Computed values

Compound  Symmetry  observed  Theory  Volume [Å³ per atom]
BaSrZn4O6  C2/m, no. 12  -  DFT (r2SCAN)  13
TaNO  C2/m, no. 12  volume 13.51 Å³/atom (diffraction)  hybrid DFT (HSE06)  13
Ge3Si2  I41/amd, no. 141  -  optB88-vdW  23
SrRhNiBiSb  P4/nmm  -  PET-OMat-S (machine-learned potential)  23